Hg5Cl2O4 (Ibam, 44 atoms per cell, diffraction) by measurement -> unit cell volume 830.6 Å³
H4C5NClO (Fdd2, 192 atoms per cell, 298 K, diffraction) by measurement -> unit cell volume 2237 Å³
KTcO4 (I41/a, 24 atoms per cell) by measurement -> unit cell volume 411.7 Å³
BaMgSiO4 (stuffed tridymite derivative, P63, Z = 6, powder) by measurement -> unit cell volume 630.6 Å³
Mo2NCl7 (P-1, Z = 4, diffraction) by measurement -> unit cell volume 1006 Å³
ZnCr2O4 (Fd-3m, 56 atoms per cell, diffraction) by measurement -> unit cell volume 571.2 Å³
La2Ti3Ag2O10 (I4/mmm, 34 atoms per cell, diffraction) by measurement -> unit cell volume 422.6 Å³
CoF2 (rutile, P42/mnm, Z = 2) by measurement -> unit cell volume 70.25 Å³
AlH11SiC3O (C2/c, Z = 8, diffraction) by measurement -> unit cell volume 1466 Å³
NdGaGe2O7 (P21/c, 44 atoms per cell, diffraction) by measurement -> unit cell volume 541.8 Å³
ErSb (NaCl type, Fm-3m, 8 atoms per cell) by measurement -> unit cell volume 227.7 Å³
SiO2 (P3221, Z = 3, diffraction) by measurement -> unit cell volume 113.1 Å³
H6C6BrNO (P21/c, Z = 4, 294 K, diffraction) by measurement -> unit cell volume 657.7 Å³
Si3N4 (γ, Fd-3m, Z = 8, powder, X-ray diffraction) by measurement -> unit cell volume 474.6 Å³
TiC (face-centred cubic, Fm-3m, Z = 4) by measurement -> unit cell volume 81.07 Å³
Os (P63/mmc, 2 atoms per cell, 299 K) by measurement -> unit cell volume 27.96 Å³